Ru5CoV4 (P4/mmm, No. 123) was studied in r2SCAN, where its shortest V–Ru distance equals 2.50 Å and its shortest Co–Ru distance equals 2.60 Å.
Within r2SCAN, BePd (P2_13, No. 198) is found to have a formation energy of -0.5 eV per atom.
PtMn5As2 (Amm2, No. 38) was studied in r2SCAN+rVV10 (remark: the magnetic order is undecided), where its magnetic moment per atom equals 0.5 μB per atom.
CuNbO3 (P21/c) was studied in r2SCAN, where its average volume per atom equals 11 A^3/atom. In experiments on CuNbO3 (C2/m), the volume is 13.54 Å³/atom (diffraction).